LiGaS2 in Pna21
functional: r2SCAN+D3
lattice constant a: 6.492 Å
lattice constant b: 7.807 Å
lattice constant c: 6.203 Å
measured: a = 6.519, b = 7.872, c = 6.238 Å (diffraction, on the paper's own axes)

HfPdGa2 in No. 123
functional: r²SCAN
lattice constant a: 4.046 Å
lattice constant c: 4.010 Å
density: 10.74 g/cm³
mean distance to the nearest neighbour: 2.848 Å

WGe2 in No. 139, Cr_Ge defect, substituted fraction x = 1/18
functional: r²SCAN
lattice constant a: 3.317 Å
lattice constant c: 8.224 Å
mean distance from the doped site to its 10 nearest neighbours: 2.713 Å
change in volume per atom: 0.146 %

Hf2MnCo3 in P63/mmc
functional: r²SCAN
remark: not the ground state
lattice constant a: 4.985 Å
lattice constant c: 7.831 Å
density: 11.60 g/cm³
mean distance to the nearest neighbour: 2.557 Å